DFT results

Ga<sub>13</sub>Mg<sub>3</sub> (Amm2) by DFT-r2SCAN => imaginary part of the dielectric constant due to interband transitions at 3 eV 6.8, imaginary part of the dielectric constant due to interband transitions at 5 eV 1.3
Ce<sub>3</sub>TlCs<sub>4</sub>Se<sub>8</sub> (R-3m) by r²SCAN+rVV10 => electronic density of states at the Fermi level N(E<sub>F</sub>) 1.11 per eV per atom
scheelite-type SmAsO<sub>4</sub>, at 600 K by DFT-r2SCAN => κ<sub>L</sub> 4.5 W/mK, isotope-pure lattice thermal conductivity (LTC) 4.5 W/mK, lattice thermal conductivity at a grain size of 100 nm 3.5 W/mK, lattice thermal diffusivity 1.5 mm²/s, isochoric volumetric heat capacity 3.07 MJ/(m³ K), heat-capacity-weighted relative anharmonic linewidth (% of phonon frequency) 2.5
AgRh<sub>7</sub> (Fm-3m) by GFN1-xTB (tight binding) => mean atomic volume 14.8 Å³ per atom
ZnIr<sub>2</sub>W (P4/mmm) by DFT-r2SCAN => total DOS at the Fermi energy calculated with SOC 0.45 per eV per atom, cohesive energy with SOC 5.78 eV atom⁻¹
Ni<sub>3</sub>CoSc<sub>2</sub> (P6<sub>3</sub>/mmc) by r²SCAN with spin–orbit coupling => MAE/V 0.53 MJ/m³, magnetocrystalline anisotropy energy 0.27 meV per magnetic atom
YNiZnSi2 (I-4m2), neutral Zn interstitial, 25-atom cell, from the pure elements by DFT-r2SCAN => formation energy E<sub>f</sub> 3.28 eV
CrRbCl<sub>3</sub> (C2/c), Sb<sub>Cr</sub> (site 2 of 2), 1 in 8 by DFT-PBEsol (remark: not the ground state) => total spin magnetic moment of the cell 29 Bohr magnetons, largest local magnetic moment (spin contribution) 3.469 Bohr magnetons
CeO<sub>2</sub> (111) (Fm-3m) on a DyCl<sub>3</sub> (021) (Cmcm) substrate by r²SCAN+rVV10 with HSE06 band edges (remark: 4f levels left out) => valence band offset (film relative to the substrate) 0.04 eV, conduction band offset (film relative to the substrate) -1.26 eV
KHI2 (R-3m) by DFT-PBEsol => wavenumber of the lowest-lying optical phonon at the Brillouin zone centre (negative if imaginary) 39.80 cm^-1, average high-frequency dielectric constant 2.813, direction-averaged n(0) 1.677, n<sub>e</sub> − n<sub>o</sub> 0.398
SrCaZn2 (Fm-3m) by DFT-r2SCAN => wavelength of the dip in reflectivity 700 nm, reflectivity at the dip wavelength 52 %
TiMgNd<sub>2</sub>O<sub>6</sub> (P2<sub>1</sub>/c) by DFT-r2SCAN => m<sub>h</sub> at 8° to the (001) plane normal 2.9 m_0, hole mass along the b-axis 3.4 m_0, m<sub>h</sub>* (8° from a) 4.5 m_0
matlockite-type BiOCl, no spin by r²SCAN+rVV10 => calculated electronic band gap 2.98 eV; vs observed: BiOCl (tetragonal, P4/nmm): band gap = 3.44 eV (powder, UV-vis diffuse reflectance)
PdY<sub>2</sub>Se (R-3m) by r²SCAN+rVV10 => formation enthalpy -1.39 eV atom⁻¹
Al<sub>2</sub>Ag (Pmmn) by DFT-r2SCAN => plasma frequency 8.31 eV, √⟨v_F²⟩ 12.0 ×10⁵ m/s, ρλ 9.12 ×10⁻¹⁶ Ω m², minimum unscreened plasma frequency 7.67 eV, maximum plasma energy ħω_p 9.08 eV, ρ × λ (best axis) 7.76 ×10⁻¹⁶ Ω m²
SnPdS<sub>3</sub> (C2/m) by HSE06 with spin–orbit coupling => n<sub>i</sub> at 900 K 4.5e+14 cm^-3